At the r2SCAN level, Ba3Ru2O9(10-11) surface (R-3c) (outermost layer O (out of BaO2), subsurface BaO (out of BaO2) and O) shows an outer atoms move out from slab middle (O) of -0.07 Å.
According to r2SCAN, CaAgGe2 (Pnma) has an interband ε2 (0.5 eV) of 21, an interband ε2 (0.75 eV) of 26, an interband ε2 (1 eV) of 16, an interband ε2 (1.25 eV) of 13, an interband ε2 (1.5 eV) of 15 and an interband ε2 (2 eV) of 15.
At the r2SCAN level, the (110) surface of Zn2SiO5 (Imm2) (ending in half a plane of O over ZnO) shows a work function of 6.98 eV.
At the r2SCAN+D3(BJ)+SOC level, Y4Ga2N(001) surface (I4/mmm) (22.3 Å film) shows a work function of 2.82 eV.
According to HSE06+D3(BJ), neutral V(Se) (site 3 of 4) in Hf3PtSe8 (C2/m) (36-atom cell) has a theoretical widest gap near the Fermi level of 0.839 eV, a theoretical gap between filled and empty levels of 0.000 eV and a largest spin moment on one atom of 0.000 μB.
According to HSE06, RbPuBr5 (C2/c) has a theoretical band gap of 1.96 eV.
At the a search for hops corrected in HSE06 (with a learned potential, which alone relaxed some or all structures) level, BaMg2F6 (Pnma) (ion: F, by: vacancy, directions: 1) (remark: here with no correction for the supercell's size) shows a migration barrier for F by vacancies along the easiest path, by HSE06 of 0.765 eV.
At the r2SCAN level, CaCm2S4 (I-42d) shows an energy above hull of 18 meV/atom, a cohesive energy of 5.37 eV/atom, a density of 7.17 g/cm³, a net moment of 0.00 μB per formula unit and a formation energy with spin-orbit coupling of -2.285 eV/atom.
At the SevenNet-l3i5 (machine-learned potential) level, Hf2PdSi2 (P4/mbm) shows an elastic constant C44 of 83.55 GPa, a Poisson's ratio (Hill average) of 0.308, a longitudinal speed of sound in a polycrystal of 4.821 km/s, a transverse speed of sound in a polycrystal of 2.537 km/s and an elastic Debye temperature of 330.6 K.
According to r2SCAN+rVV10, CuSO3 (C2/m) has a volume of 13.2 Å³ per atom.
At the PBEsol level, TaMoCo5Pt (P4/mmm) (on the lattice of TaMoCo5Ni) shows a density of states within about 0.2 eV of the Fermi level of 0.749 states/eV per atom, a spin polarisation near the Fermi level of -1.53 % and a largest spin moment on one atom of 0.282 μB.
At the HSE06 level, Be(Mo) in 2H-MoS2 (remark: further charges may be stable) shows a transition level above valence band (0/-1) of 0.40 eV and a transition level below conduction band (0/-1) of 1.06 eV.
At the r2SCAN+U level, Rb2NiAuO4 (Cm) shows a bulk over shear modulus of 2.32, a longitudinal sound speed of 3.34 km/s, a transverse sound speed of 1.75 km/s, a mean sound speed of 1.95 km/s, a Debye temperature of 212 K and a minimum lattice thermal conductivity of 0.50 W/(m K).
At the BLYP level, tetragonal TbPO4 shows a static dielectric constant of 9.5. In experiments on TbPO4 (I41/amd), the static permittivity is 8.5 (ceramic, microwave frequency).
According to r2SCAN+rVV10, the (121) surface of Ba2SrSnO (Imma) (ending in Ba (out of BaSr) over Sr (out of BaSr) and Ba2Sn2O2) has a tensile surface stress averaged over directions of 0.1 N/m.
According to r2SCAN+rVV10, HfP (P-6m2) has a formation energy of -1.26 eV per atom.
According to HSE06 with spin–orbit coupling, LaY3S6 (P21/m) has a undoped carriers of each sign (900 K) of 5.8e+14 per cm³.
At the r2SCAN level, TiPt6Ga (P4/mmm) shows a theoretical band gap of 0.00 eV.
At the r2SCAN level, La4Ni2N (C2/m) shows a nearest neighbours (La–N) of 2.60 Å and a nearest neighbours (Ni–Ni) of 2.60 Å.
At the r2SCAN+rVV10 level, Sn4SeS5 (C2/m) shows an electrons per atom (filled shells, Sn 5s) of 1.5, a band centre from the Fermi level (filled shells, Sn 5s) of -6.98 eV, an electrons per atom (filled shells, Sn 5p) of 1.9, an electrons per atom (filled shells, Se 4p) of 4.5, a band centre from the Fermi level (filled shells, Se 4p) of -3.69 eV and an electrons per atom (filled shells, S 3p) of 4.6.
At the LDA level, cristobalite-type AlPO4 (I-4) (-1% biaxial strain in the (001) plane) shows a volume of 15.1 Å³ per atom. Experiment gives unstrained AlPO4 (P3121) a volume of 12.89 Å³/atom (diffraction).
According to r2SCAN+rVV10, CuTe2Cl (P21/c) has a field gradient Vzz (Cu) of 2.97 ×10²¹ V/m², a field gradient's asymmetry (Cu) of 0.21, a quadrupole coupling size (Cu) of 15.8 MHz, a highest NQR line (Cu) of 7.97 MHz, a field gradient Vzz (Cl) of 6.09 ×10²¹ V/m² and a field gradient's asymmetry (Cl) of 0.93.
At the r2SCAN level, Ba3Zn2Sn3 (Cmcm) shows a states at the Fermi level of 0.031 per eV per atom.
At the r2SCAN level, Sr2Pt3AuSb4 (P-4m2) shows a formation energy of -0.80 eV per atom.